With DD-RSH-CAM, we obtain for semseyite (Pb₉Sb₈S₂₁) (+1.12% shear strain between [100] and [010]) a calculated bandgap energy of 2.21 eV. In the lab, unstrained Pb9Sb8S21 (C2/c) shows a band gap of 1.5 eV (powder, diffuse reflectance absorption edge).
With r2SCAN meta-GGA, we obtain for Sc2MoNi9 in P4/mmm a magnitude of the Mo quadrupole coupling constant of 1.15 MHz and a Mo NQR frequency ν_NQR (highest line) of 0.345 MHz.
With TASK, we obtain for SnHg2MgTe4 in I-4 a m_e* of 0.46 m_0.
Calculations on Mo₂O₃(PO₄)₂ in Pnma, No. 62 with r2SCAN meta-GGA yield an energy above the hull (EAH) of 0.0 meV/atom, a cohesive energy per atom of 5.47 eV atom⁻¹ and a mass density of 3.56 g/cm3.
With PET-OMAD-S (machine-learned potential), we obtain for ZrNbCAs in P3̄m1, No. 164 (-1.2% biaxial strain in the (10-10) plane) a volume of 14.8 Å3/atom.
Calculations on Zr₃TaN in Pm3̄m, No. 221 with HSE06 hybrid DFT yield a calculated bandgap energy of 0.00 eV.
Calculations on CuAg₂Se in C2/m, No. 12 with MACE-MPA-0 (machine-learned potential) yield an isotropic shear modulus μ (Hill approximation) of 11.96 GPa, a modulus of elasticity (Hill average) of 33.66 GPa, a ν_H of 0.407, an isotropic aggregate V_P of 3.077 km/s, an aggregate shear-wave velocity V_S of 1.219 km/s and a θ_D from elastic constants of 155.6 K.
Calculations on Sr3SnBi4 in Pmn21 with r2SCAN+rVV10 yield a Sn 5s electron count per atom (filled states) of 1.7, an occupied Sn 5s band centre relative to E_F of -6.57 eV, a Sn 5p electron count per atom (filled states) of 2.8, an occupied Sn 5p band centre relative to E_F of -2.01 eV, a Bi 6s electron count per atom (filled states) of 1.9 and an occupied Bi 6s band centre relative to E_F of -10.58 eV.